Computed values

Q: What does a learned potential give for Si₂₆.₄Y₄.₉Al₃.₅O₆₅.₃ glass?
A: The density ρ is 2.622 g/cm3, the total atomic number density is 68.279 atoms/nm³ and the average cation coordination is 4.296.

Task: estimate the r2SCAN+rVV10 shifted to the HSE06 gap result for Cs2TlSbO4 (space group I-4).
Answer: photon energy at which the direct absorption coefficient reaches 1 μm⁻¹ 3.78 eV, calculated absorption onset energy minus bandgap 0.17 eV, photon energy at which the direct absorption coefficient reaches 10 μm⁻¹ 3.87 eV, direct absorption coefficient at 589 nm 0.00 per μm and limiting efficiency of a 0.5-micrometre-thick solar cell based on the direct absorption spectrum 0.3 %

Q: What does r2SCAN with HSE06 band edges give for aluminum-site antimony (Sb_Al) in wurtzite AlN (space group P6_3mc)?
A: The (-2/-1) double acceptor level above the valence band is 5.00 eV and the (-2/-1) double acceptor level below the conduction band is 0.60 eV.

Q: What does r2SCAN+rVV10 give for CoN2Se2 (space group C2/m)?
A: The reflectance dip wavelength is 610 nm and the R at the reflectance dip is 34 %.

Task: estimate the r2SCAN+U result for majindeite (Mg2Mo3O8) (for T = 600 K).
Answer: median free path of the heat carriers 31 nm, median speed of heat-carrying phonons 4.1 km s⁻¹ and median lifetime of the phonons responsible for heat conduction 7.9 ps

Task: estimate the r2SCAN+U result for the Ba2CaCoV2F14 (100) surface (space group C2/c) (half a plane of F termination above Ba).
Answer: position of filled surface states above the valence band edge 0.27 eV and mean of the two principal surface stresses (tension positive) 0.3 N/m

Q: What does DFT-r2SCAN give for the (110) surface of half-Heusler MgCuSb (space group F-43m) (ending in MgCuSb over MgCuSb)?
A: The Δz of surface Mg (positive away from the slab center) is -0.06 angstrom, the Δz of surface Cu (positive away from the slab center) is -0.13 angstrom and the Δz of surface Sb (positive away from the slab center) is 0.11 angstrom.

Q: What does r2SCAN+rVV10 give for CuAlSeS (space group Cc)?
A: The G-modulus is 34 GPa and the tensile modulus is 91 GPa.

Task: estimate the r2SCAN+U result for LiFe2CrV2O8 (space group C2221).
Answer: density ρ 4.62 g/cm3 and energy relative to the most stable decomposition products 0 meV/atom

Task: estimate the r2SCAN+rVV10 result for TlCu(SO4)(OH) (space group P2_1/m).
Answer: nearest-neighbour bond length d(H–O) 0.97 angstrom, nearest-neighbour bond length d(S–O) 1.47 angstrom, nearest-neighbour bond length d(Cu–O) 1.89 angstrom and nearest-neighbour bond length d(Tl–O) 2.57 angstrom

Q: What does r2SCAN+rVV10 give for Lu2CAt2 (space group P-3m1) (for T = 600 K)?
A: The phonon thermal conductivity is 1.6 W/m-K, the κ_lat without phonon-isotope scattering is 1.6 W/m-K, the κ_L at 100 nm grain size is 1.3 W/m-K, the lattice contribution to the thermal diffusivity is 1.1 mm²/s, the volumetric heat capacity at constant volume is 1.53 MJ/(m³ K) and the heat-capacity-weighted phonon–phonon linewidth in per cent of frequency is 6.1.

Task: estimate the DFT-r2SCAN result for antiperovskite Co3ZnN.
Answer: atomic volume 10 Å^3/atom

Q: What does r2SCAN+rVV10 give for La6P3TeSe2 (space group C2/m)?
A: The nearest-neighbour bond length d(La–P) is 2.93 angstrom, the nearest-neighbour bond length d(La–Se) is 3.12 angstrom and the nearest-neighbour bond length d(La–Te) is 3.21 angstrom.

Task: estimate the DFT-r2SCAN result for ZrRuCoMg (space group F-43m).
Answer: bulk modulus 150 GPa

Task: estimate the HSE06+BSE result for MoO3-II (space group P2_1/m).
Answer: E_b^exc of the direct-exciton ground state 1.180 eV, energy of the lowest optically active exciton 2.980 eV and refractive index at λ = 589 nm from the Bethe–Salpeter equation 2.452
When MoO3 (Pnma) is measured, the refractive index is 2.3.

Q: What does DFT-PBEsol give for body-centered cubic Sr?
A: The atomic volume is 51 Å^3/atom.
As measured, Sr (Fm-3m) has a volume of 56.32 Å³/atom (diffraction).

Q: What does r2SCAN with HSE06 band edges give for TaN on top of AlGaN2 (10-10) (remark: this method failed its lab check)?
A: The E_c − E_F at the interface is 0.34 eV and the E_F − E_v at the interface is 3.85 eV.

Task: estimate the N12 result for Hf2Sn2SeS (space group P4mm).
Answer: softest optical mode frequency at q = 0 (negative if unstable) 61.21 cm^-1

Q: What does r2SCAN+rVV10 give for the Cu2HgSnTe2Se2 (110) surface (space group C2) (Hg termination above Te and, on the other side, Se termination above Cu, Se and Sn)?
A: The mean E_surf is 0.57 J/m² and the mean tensile surface stress averaged over in-plane directions is 0.7 N/m.

Q: What does DFT-r2SCAN give for Ba2AuSn (space group P2_1/m)?
A: The optical absorption per unit volume of a small spherical particle in water between 400 and 700 nm is 24 μm²/μm³ and the optical absorption per unit volume of a small spherical particle in water between 700 and 1350 nm is 7.0 μm²/μm³.

Q: What does PBEsol+DMFT give for Sr2IrPdN2 (space group Pmmm)?
A: The calculated energy band gap is 0.0 eV.

Task: estimate the r2SCAN with HSE06 band edges result for gallium-site erbium (Er_Ga) in α-GaN (optimal growth conditions for forming the defect).
Answer: formation energy with the Fermi level at midgap 1.56 eV

Task: estimate the r2SCAN+rVV10 result for BaRu2Sb2 (space group I4/mmm).
Answer: average partial charge on barium by Bader partitioning 1.30 e, average partial charge on ruthenium by Bader partitioning -0.50 e and average partial charge on antimony by Bader partitioning -0.15 e

Task: estimate the HSE06 + spin-orbit coupling result for electrons in rock-salt CsF (space group Fm-3m).
Answer: S (900 K, doping 1e+18 cm⁻³) -569 μV K⁻¹, S (900 K, doping 1e+19 cm⁻³) -375 μV K⁻¹, S (900 K, doping 1e+20 cm⁻³) -210 μV K⁻¹ and S (900 K, doping 1e+21 cm⁻³) -109 μV K⁻¹